First-principles data

Within r2SCAN+rVV10 with HSE06 band edges, the ZnTe(100) (F-43m)/LaAsTe(101) (Pnma) heterojunction is found to have a conduction band offset ΔE_c (positive if lower in LaAsTe) of 1.50 eV.
F3HPb (#11) was studied in r2SCAN meta-GGA, where its electron mass parallel to the b-axis equals 0.94 m_e, its electron m* at 7° relative to the a axis equals 0.95 m_e and its m_e* (7° from c*) equals 1.5 m_e.
C4N5S3 (P-1) (at 1.5 GPa) was studied in r2SCAN+D3(BJ), where its volume per atom equals 13 Å3/atom. As measured, C4N5S3 (P-1) at ambient pressure has a volume of 14.26 Å³/atom (293 K, diffraction).
Within r2SCAN+D3(BJ), TiSb2O6F2 (P-3) is found to have a minimum optical phonon frequency ω_min at the Γ point (imaginary modes negative) of 78.13 cm-1.